{"formula": "Mg2CdSe3", "sg": "Cmc21", "xc": "HSE06", "calculated minimum direct band gap [eV]": 2.98}
{"formula": "GdB6", "sg": "Pm-3m", "xc": "LAK", "remark": "in its own antiferromagnetic order", "net spin moment [μB/atom]": 0.00}
{"formula": "Ti2Pd3NiGe3", "sg": "Amm2", "case": "-1.5% biaxial strain in the (001) plane", "xc": "r²SCAN", "unit-cell parameter a [Å]": 3.651, "unit-cell edge length b [Å]": 11.12, "c lattice constant [Å]": 6.611, "mass density [g/cc]": 8.557, "average distance from each atom to its closest neighbor [Å]": 2.528, "minimum distance from Ni to its nearest neighbors [Å]": 2.506}
{"formula": "Ag2SnGeS4", "sg": "Ama2", "xc": "r2SCAN shifted to the HSE06 gap", "calculated E_onset − E_g [eV]": 0.03, "lowest photon energy with direct absorption coefficient α_dir ≥ 10 μm⁻¹ [eV]": 2.77, "coefficient of direct absorption for 589 nm light [per μm]": 0.00, "ideal solar cell efficiency for a 0.5 μm thick absorber with direct absorption only [%]": 14.2}
{"formula": "Mg2GaSbO6", "sg": "R3", "xc": "a hybrid's calculation of manganese's light (HSE06 ΔSCF on r2SCAN+U's structure, scaled to measurement)", "Mn²⁺ photoluminescence (PL) energy [eV]": 1.779}
{"formula": "TlInPaCl6", "sg": "P-31c", "xc": "r2SCAN+rVV10", "mean atomic volume [A^3/atom]": 33.9}
{"formula": "La4Y3ScO12", "sg": "P-1", "xc": "MACE-MPA-0 (machine-learned potential)", "frequency of the highest optical mode at Γ in the computed cell [1/cm]": 596.6, "enthalpy of mixing ΔH_mix from the Pnma end members LaScO3 and LaYO3 [meV/atom]": 10.21}
{"formula": "monoclinic ZrO2", "sg": "P21/c", "case": "C on O's site next to interstitial F", "xc": "HSE06", "remark": "C_O–F_i(-1) can rearrange into a lower defect; the host may rearrange around C_O–F_i(-1); C_O–F_i can rearrange into a lower defect", "metastable transition level ε(1-/2-) measured from the VBM [eV]": 4.60, "metastable transition level ε(1-/2-) measured down from the CBM [eV]": 0.61}
{"formula": "MgNi4Al3", "sg": "R-3m", "xc": "r²SCAN", "shear modulus G [GPa]": 72.4, "Young's modulus E [GPa]": 188, "Poisson's ratio": 0.30, "mass density [g/cc]": 5.81, "B [GPa]": 153, "elastic anisotropy index Aᵁ": 1.9}
{"formula": "MgCdO2", "sg": "R-3m", "xc": "PBEsol", "mean atomic volume [A^3/atom]": 11.2}
{"formula": "Rb2AuTaS4", "sg": "Fddd", "xc": "r2SCAN+rVV10", "4p orbital population per Rb atom (occupied states)": 6.0, "occupied Rb 4p band center relative to the valence band maximum [eV]": -11.04, "5d orbital population per Au atom (occupied states)": 9.5, "occupied Au 5d band center relative to the valence band maximum [eV]": -3.89, "5d orbital population per Ta atom (occupied states)": 3.8, "3p orbital population per S atom (occupied states)": 4.7}
{"formula": "Cs2Ru(NO)Cl5·2H2O", "sg": "P21/c", "xc": "r²SCAN", "hull distance [meV/atom]": 15, "cohesive energy (E_coh) [eV atom⁻¹]": 3.54, "mass density [g/cc]": 3.07}
{"formula": "Ti4Mn2Ge5", "sg": "Ibam", "case": "double counting: fixed, bands: pbesol, kelvin: 600", "xc": "PBEsol+DMFT at 600 K with a fixed double counting", "magnetic-ion contribution to the states at the poorer edge of the DMFT gap (0 if there is no gap or a wide band sets it) [%]": 0.00}
{"formula": "GdMoO4 (101)", "sg": "I41/amd", "case": "outermost layer Gd, subsurface 2 O, from the bulk band edges", "xc": "r2SCAN+U", "E_vac − E_VBM [eV]": 3.11}
{"formula": "Na3Sc2RhO6", "sg": "C2/m", "xc": "r²SCAN", "electron effective mass at 8° from [101] [m₀]": 2.6, "electron effective mass along b [m₀]": 5.7, "electron effective mass at 5° from [10−1] [m₀]": 5.9}
{"formula": "Ca3SiO", "sg": "Imma", "case": "Si on O's site", "xc": "r2SCAN with HSE06 band edges", "remark": "further charges may be stable", "transition level ε(1+/1-) measured from the VBM [eV]": 0.18, "transition level ε(1+/1-) measured down from the CBM [eV]": 0.41, "transition level ε(1-/2-) measured from the VBM [eV]": 0.55, "transition level ε(1-/2-) measured down from the CBM [eV]": 0.04}
{"formula": "FeNbSe2", "sg": "P21/c", "xc": "r2SCAN+rVV10", "density of states at the Fermi level [per eV per atom]": 0.19}
{"formula": "ScCuGe", "sg": "P-62m", "xc": "r²SCAN", "remark": "metallic, and in good metals electrons carry most of the heat", "electronic part of the thermal conductivity at 300 K derived from the electrical resistivity via the W–F law [W/(m K)]": 19, "B/G ratio": 1.51, "longitudinal elastic wave velocity (v_l) [km/s]": 5.87, "shear sound velocity [km/s]": 3.48, "Debye sound velocity v_D [km/s]": 3.85, "Debye temperature [K]": 454, "κ_L,min [W/(m K)]": 1.1}
{"formula": "Na2Zn4W4SiO16F6", "sg": "P-1", "xc": "r2SCANh", "net spin moment [μB/atom]": 0.00}
{"formula": "GdCd4O(BO3)3", "sg": "Cm", "xc": "r2SCAN+D3", "mean atomic volume [A^3/atom]": 11.9, "measured": "volume = 12.04 Å³/atom (293 K, diffraction)"}
{"formula": "CaPd6Sb4", "sg": "P-6m2", "xc": "r²SCAN", "density of states at the Fermi level [per eV per atom]": 0.38}
{"formula": "Ti3V2Ga3", "sg": "Immm", "xc": "r²SCAN", "density of states at the Fermi level [per eV per atom]": 0.51}
{"formula": "Ti8PdSi2Sb4", "sg": "I-42m", "xc": "r²SCAN", "shear modulus G [GPa]": 60.6, "Young's modulus E [GPa]": 155, "Poisson's ratio": 0.28, "mass density [g/cc]": 6.46, "B [GPa]": 117, "elastic anisotropy index Aᵁ": 0.09}
{"formula": "Ga3AlP3As", "sg": "Pmm2", "case": "neutral gallium-on-arsenic antisite defect (Ga_{As}) (next to 4 Al), 32-atom supercell, referenced to the pure elements", "xc": "r²SCAN", "formation energy E_f [eV]": 3.16}
{"formula": "Co2AuGe4", "sg": "R-3m", "xc": "r²SCAN", "average Bader volume per Co atom [Å³]": 12.0, "average Bader volume per Au atom [Å³]": 21.8, "average Bader volume per Ge atom [Å³]": 15.4}
{"formula": "MgZnSeTe", "sg": "R3m", "xc": "SevenNet-l3i5 (machine-learned potential)", "Voigt–Reuss–Hill shear modulus [GPa]": 17.73, "modulus of elasticity (Hill average) [GPa]": 46.92, "single-crystal elastic constant C11 [GPa]": 77.10, "single-crystal elastic constant C12 [GPa]": 35.10, "single-crystal elastic constant C13 [GPa]": 26.38, "single-crystal elastic constant C33 [GPa]": 69.77}
{"formula": "YPtZn11", "sg": "C2/m", "xc": "r²SCAN", "4d orbital population per Y atom (occupied states)": 2.9, "occupied Y 4d band center relative to the Fermi level [eV]": -2.19, "5d orbital population per Pt atom (occupied states)": 9.3, "occupied Pt 5d band center relative to the Fermi level [eV]": -3.81, "3d orbital population per Zn atom (occupied states)": 10, "occupied Zn 3d band center relative to the Fermi level [eV]": -7.69}
{"formula": "Mg3ZnO4", "sg": "P3m1", "xc": "PBEsol+U", "mean atomic volume [A^3/atom]": 11.9}
{"formula": "Sr6Si2O", "sg": "P21/c", "xc": "QSGW with the vertex", "E_g (QSGW with vertex corrections) [eV]": 0.67, "smallest direct gap in vertex-corrected quasiparticle self-consistent GW [eV]": 0.74}
{"formula": "tetragonal barium carbide", "case": "positive charge carriers (holes)", "xc": "HSE06 + spin-orbit coupling", "S (600 K, doping 1e+18 cm⁻³) [uV/K]": 854, "S (600 K, doping 1e+19 cm⁻³) [uV/K]": 656, "S (600 K, doping 1e+20 cm⁻³) [uV/K]": 457, "S (600 K, doping 1e+21 cm⁻³) [uV/K]": 256}
{"formula": "Cs4SrCaMg2Bi4", "sg": "C2", "xc": "r²SCAN", "mean atomic volume [A^3/atom]": 43.3}
{"formula": "Sb2OSeS", "sg": "C2/m", "xc": "r2SCAN + spin-orbit coupling", "magnitude of the valence-band spin splitting [meV]": 0.00, "linear-in-k valence-band spin-splitting parameter [eV Å]": 0.00, "magnitude of the conduction-band spin splitting [meV]": 0.00, "linear spin-splitting coefficient of the conduction band [eV Å]": 0.00}